First-principles data

| crystal | space group | system | functional | remark | result | lab value |
|---|---|---|---|---|---|---|
| KAsF6 | R-3, rhombohedral | - | r2SCAN | - | lattice vibrational free energy at 50 K 58 meV atom⁻¹; lattice vibrational free energy at 100 K 55 meV atom⁻¹; lattice vibrational free energy at 200 K 40 meV atom⁻¹; lattice vibrational free energy at 298 K 17 meV atom⁻¹; lattice vibrational free energy at 600 K -90 meV atom⁻¹; lattice vibrational free energy at 1000 K -287 meV atom⁻¹ | - |
| CoSbS | P213, cubic | Li_i defect | a hydrogen-like model (on r2SCAN's band mass) | a hydrogen-like estimate | donor ionisation energy (E_C − E_D) 0.06 eV; trap depth of the deepest defect level, relative to the nearest band edge 0.06 eV | - |
| CaSnIrO6 | P-31c | - | r2SCAN | - | E_form -1.68 eV per atom | - |
| BaB2S3O13 | Pnma, orthorhombic | - | r2SCAN | - | oxygen 2p occupation number per atom 4.9; mean energy of the filled oxygen 2p states measured from the valence band edge -3.04 eV | - |
| Na2SrGeS4 | Fmm2, orthorhombic | - | HSEsol | - | theoretical minimum direct energy gap 3.47 eV; mass per unit volume 3.15 g/cm^3; formation energy with respect to competing phases 29 meV atom⁻¹ | Na2SrGeS4 (R3c): band gap 3.8 eV (powder, optical absorption edge); Na2SrGeS4 (trigonal, R3c): density 2.998 g/cm³ (calculated from X-ray cell) |
| Sc3NbMn8 | P1, triclinic | - | r2SCAN | - | average QTAIM charge of Sc 1.44 e; average QTAIM charge of Nb 0.33 e; average QTAIM charge of Mn -0.58 e | - |
| La4Zr3O12 | P-1, triclinic | - | r2SCAN | - | elastic stiffness constant C11 252 GPa; elastic stiffness constant C12 120 GPa; elastic stiffness constant C13 111 GPa; elastic stiffness constant C22 215 GPa; elastic stiffness constant C23 108 GPa; elastic stiffness constant C33 220 GPa | - |
| TlAg2CaF8 | P2/m, monoclinic | - | r2SCAN | - | theoretical width of the forbidden gap in the insulating spin sub-band 1.79 eV | - |
| Nb2NiTe5 | Cmcm | - | r2SCAN+rVV10 | - | mean Bader basin volume V_Bader of Ni 13.7 Å3; mean Bader basin volume V_Bader of Nb 15.0 Å3; mean Bader basin volume V_Bader of Te 34.2 Å3 | - |
| CuMnZrS4 | Imma | neutral Mn-on-Zr antisite, 28-atom cell, from the pure elements | GAM | doubtful: it includes the strain energy of another functional's geometry | E_form 2.35 eV | - |
| La3Al3Sn2 | Cmcm, orthorhombic | - | r2SCAN | - | density of states at the Fermi level with spin-orbit coupling 0.53 per eV per atom | - |
| MnSeO4 | Cmcm, orthorhombic | at 600 K | r2SCAN+U | - | cubic anharmonicity of the forces at classical thermal amplitudes as a percentage of the harmonic term 21; Γ_4ph as a percentage of Γ_total for heat-carrying phonons 15; tunnelling contribution as a percentage of thermal conductivity 18 | - |
| Rb3K3PbBr8 | R-3m, rhombohedral | - | r2SCAN+rVV10 | - | rubidium 4p occupation number per atom 6.0; mean energy of the filled rubidium 4p states measured from the valence band edge -9.41 eV; potassium 3p occupation number per atom 6.0; mean energy of the filled potassium 3p states measured from the valence band edge -12.08 eV; lead 6s occupation number per atom 2.0; mean energy of the filled lead 6s states measured from the valence band edge -6.11 eV | - |
| La6PtSe2S3 | C2/m, monoclinic | - | r2SCAN+rVV10 | - | principal EFG component V_zz at the Se site 1.23 ×10²¹ V/m²; Se quadrupolar asymmetry parameter η_Q 0.18 | - |
| Cs2Ce2O5 | C2/m, monoclinic | - | r2SCAN shifted to the HSE06 gap | - | refractive index for 589 nm light polarised parallel to the b-axis 1.87; n(589 nm) at 44° from the a axis 1.89; principal refractive index at 589 nm (axis inclined 34° to c) 1.95 | - |
| Y3IrO | Cmcm, orthorhombic | - | r2SCAN | - | real relative permittivity (n² − k²) at 633 nm 1.6; ε_2 at 633 nm 11 | - |